{"formula": "HfTiSbP", "sg": "P6₃mc", "xc": "r²SCAN", "average Bader charge of Hf [e]": 1.63, "average Bader charge of Ti [e]": 1.40, "average Bader charge of Sb [e]": -1.17, "average Bader charge of P [e]": -1.86}
{"formula": "La7IrPt4", "sg": "Cm", "xc": "r²SCAN", "average Bader charge of La [e]": 1.37, "average Bader charge of Ir [e]": -1.98, "average Bader charge of Pt [e]": -1.90}
{"formula": "Cr₃SnN", "sg": "P-4m2", "xc": "r²SCAN", "square root of the per-axis mean-square displacement (MSD) of Cr at 298 K [Å]": 0.086, "square root of the per-axis mean-square displacement (MSD) of Sn at 298 K [Å]": 0.082, "square root of the per-axis mean-square displacement (MSD) of N at 298 K [Å]": 0.074}
{"formula": "BSe", "sg": "R-3m", "xc": "r2SCAN+rVV10", "crystallographic density Dx [g cm⁻³]": 4.59, "E_hull (compound itself excluded from the hull) [meV per atom]": 12, "cohesive energy [eV per atom]": 4.73}
{"formula": "ScSnIO₆", "sg": "P312", "xc": "r²SCAN", "remark": "doubtful", "orientationally averaged effective hole mass (harmonic average) [m_e]": 1.555}
{"formula": "Sb₂Se₂S", "sg": "R-3m", "case": "electrons as charge carriers", "xc": "r2SCAN + spin-orbit coupling", "remark": "The undoped crystal's own electrons and holes change the coefficient by 10 μV/K or more up to 10¹⁸ per cm³ at 300 K, up to 10¹⁹ at 600 K and up to 10¹⁹ at 900 K, and the second set's often at heavier doping and lower temperature too. Those values, of which some even have their sign reversed, hang on the gap, and on giving electrons and holes the same relaxation time. r2SCAN usually makes a gap too narrow. HSE06 gives these bands a gap of 0.18 eV", "S at carrier concentration 1e+19 cm⁻³ and T = 600 K [μV K⁻¹]": -153, "S at carrier concentration 1e+20 cm⁻³ and T = 600 K [μV K⁻¹]": -94}
{"formula": "SrAlSiN₃", "sg": "Cc", "xc": "r²SCAN", "magnetic moment per atom [Bohr magnetons per atom]": 0.00}
{"formula": "PbMgCd4O2(OH)6F4", "sg": "Pm", "case": "start: HSE06", "xc": "GW (G0W0 from HSE06)", "calculated bandgap [eV]": 3.66}
{"formula": "HfPd2", "sg": "P6/mmm", "xc": "GGA-PBEsol", "remark": "without LO-TO splitting", "highest-frequency Γ mode without LO–TO splitting [cm-1]": 222}
{"formula": "SrMn₃(CO₃)₄", "sg": "R32", "xc": "r2SCAN+U", "remark": "has imaginary modes; without LO-TO splitting", "highest-frequency Γ mode without LO–TO splitting [cm-1]": 1488}
{"formula": "MgAl₂Cl₈", "sg": "C2/c", "xc": "r2SCAN+rVV10", "principal EFG component Vzz at the Mg site [×10²¹ V/m²]": -0.27, "EFG asymmetry parameter η at the Mg site": 0.20, "absolute value of the nuclear quadrupole coupling constant of magnesium [MHz]": 1.31, "highest zero-field quadrupole resonance frequency of the Mg nuclei [MHz]": 0.391, "principal EFG component Vzz at the Al site [×10²¹ V/m²]": -1.77, "EFG asymmetry parameter η at the Al site": 0.43}
{"formula": "In₄Se₃", "sg": "Pnnm", "xc": "MS2", "calculated bandgap [eV]": 0.21, "experiment": "band gap 0.62 eV (optical measurement)"}
{"formula": "YScZn", "sg": "P4/nmm", "xc": "r²SCAN", "atomic volume [A^3/atom]": 23.9}
{"formula": "V₄AlB₅", "sg": "Amm2", "case": "4.5 GPa", "xc": "r²SCAN", "atomic volume [A^3/atom]": 9.3}
{"formula": "PbFCl-type CaHCl", "sg": "P4/nmm", "case": "at 300 K", "xc": "r²SCAN", "3rd-order/2nd-order force ratio in percent for thermal displacements with classical statistics": 18, "four-phonon share of heat-carrying phonon scattering in per cent": 20, "coherence contribution to lattice thermal conductivity in percent": 4}
{"formula": "Li₃SbO₄", "sg": "P2/c", "case": "electrons as charge carriers", "xc": "HSE06 + spin-orbit coupling", "S at carrier concentration 1e+18 cm⁻³ and T = 900 K [μV K⁻¹]": -566, "S at carrier concentration 1e+19 cm⁻³ and T = 900 K [μV K⁻¹]": -369, "S at carrier concentration 1e+20 cm⁻³ and T = 900 K [μV K⁻¹]": -183}
{"formula": "CaVSi₂O₆", "sg": "C2/c", "xc": "r2SCAN+U", "average Bader charge of Ca [e]": 1.63, "average Bader charge of V [e]": 1.56, "average Bader charge of Si [e]": 3.32, "average Bader charge of O [e]": -1.64}
{"formula": "GeS", "sg": "P213", "xc": "PET-MAD-S 1.6 (machine-learned potential)", "atomic volume [A^3/atom]": 23.1, "experiment": "GeS (Pnma): volume 20.48 Å³/atom (diffraction)"}
{"formula": "Rh3SnB", "sg": "I4/mcm", "xc": "r²SCAN", "average Bader charge of Rh [e]": -0.31, "average Bader charge of Sn [e]": 0.86, "average Bader charge of B [e]": 0.06}
{"formula": "Cd₃SiO₅", "sg": "P4/nmm", "case": "point defect In_Cd, 2c lattice site at (0.25, 0.25, 0.46) in reduced coordinates", "xc": "HSE", "remark": "further charges may be stable", "donor level (1+/0) above Ev [eV]": 2.50, "donor level (1+/0) below Ec [eV]": 0.02}
{"formula": "B2 ScRh", "case": "(100) slab, half a layer of Rh termination above Sc", "xc": "r²SCAN", "perpendicular relaxation of the outermost rhodium atoms away from the slab's central plane [Å]": -0.34}
{"formula": "GdNi₁₂B₆", "sg": "Cmc2₁", "xc": "r²SCAN", "per-atom electron population of the occupied Gd(5d) states": 2.0, "barycentre of the filled part of the Gd 5d band referenced to the Fermi energy [eV]": -3.09, "per-atom electron population of the occupied Gd(4f) states": 7.1, "barycentre of the filled part of the Gd 4f band referenced to the Fermi energy [eV]": -5.45, "per-atom electron population of the occupied Ni(3d) states": 8.8, "barycentre of the filled part of the Ni 3d band referenced to the Fermi energy [eV]": -2.43}
{"formula": "AgBiF₄", "sg": "I4₁md", "xc": "r2SCAN shifted to the HSE06 gap", "long-wavelength limit of the optical refractive index n∞": 1.66, "electronic part of the relative permittivity (εel)": 2.76, "refractive index at a wavelength of 589 nm": 1.69, "long-wavelength birefringence": 0.025, "birefringence Δn at 589 nm": 0.025, "V-number": 35}
{"formula": "AgPF₆", "sg": "Fm-3m", "xc": "r²SCAN", "ΔHf [eV per atom]": -2.42}